delafossite copper indium oxide by DFT (r2SCAN) -> lattice thermal conductivity along a at 300 K by the Boltzmann equation in r2SCAN 26.56 W/(m K), lattice thermal conductivity along b at 300 K by the Boltzmann equation in r2SCAN 26.56 W/(m K), lattice thermal conductivity along c at 300 K by the Boltzmann equation in r2SCAN 37.50 W/(m K), free path beyond which half of the heat is carried at 300 K by the Boltzmann equation in r2SCAN 150.7 nm, mean lattice thermal conductivity with one isotope of each element at 300 K by the Boltzmann equation in r2SCAN 30.96 W/(m K), share of the heat-carrying phonons' scattering that is by four-phonon collisions at 300 K by the Boltzmann equation in r2SCAN 9.2 %
Sr2Ni6B (#225) by DFT (r2SCAN) -> reflectance (450 nm) 51 %, reflectance (550 nm) 49 %, reflectance (633 nm) 42 %, reflectance (650 nm) 40 %
PdSe2O5 (#15) by r2SCAN+rVV10 -> nearest neighbours (Se–O) 1.68 Å, nearest neighbours (Pd–O) 2.02 Å
Bi3ScCr2O12 (#15) by hybrid DFT (HSE06) -> calculated band gap 2.90 eV
InGaAl2P4 (#111), +0.8% [001] uniaxial strain by DFT (PBEsol) -> lowest optical phonon at the zone centre (negative if imaginary) 76.65 cm⁻¹
NbN(100) (Fm-3m)/Ti9Se2(010) (Pbam) by r2SCAN+rVV10 -> work of separation 2.50 J/m², shortest distance across 1.97 Å, contact potential -0.800 eV
hexagonal lanthanum(III) oxide (#164) by WC -> volume 16.1 Å³ per atom [experimental value: La2O3 (Ia-3): volume = 18.62 Å³/atom (diffraction)]
La3Zn3In2 (#63) by DFT (r2SCAN) -> plasma frequency 2.29 eV, rms Fermi velocity 2.89 ×10⁵ m/s, resistivity times mean free path 28.6 ×10⁻¹⁶ Ω m², lowest plasma frequency 1.99 eV, highest plasma frequency 2.44 eV, resistivity times mean free path along best axis 25.1 ×10⁻¹⁶ Ω m²
Cs2KAl3F12 (#166) by DFT (r2SCAN) -> electronic permittivity 2.04, ionic permittivity 4.84, refractive index 1.43, birefringence 0.000, reflectance below the gap 0.031, electronic polarisability 16.6 Å³ per formula unit
Li2ZnSn (#225) by HSE06 + spin-orbit coupling -> undoped Seebeck coefficient with scattering by density of states (300 K) 1 μV/K, undoped Seebeck coefficient with scattering by density of states (600 K) 2 μV/K, undoped Seebeck coefficient with scattering by density of states (900 K) 2 μV/K
CaCuF6 (#148), neutral H interstitial, 32 atoms/cell by DFT (LDA) -> density of states within about 0.4 eV of the Fermi level 0.357 states/eV per atom, spin polarisation near the Fermi level 51.46 %, net spin moment of the cell 4.973 μB, largest spin moment on one atom 0.602 μB
Ca2TiIrO6 (#14), neutral missing O atom by DFT (r2SCAN) -> change of the net moment by a vacancy -0.01 μB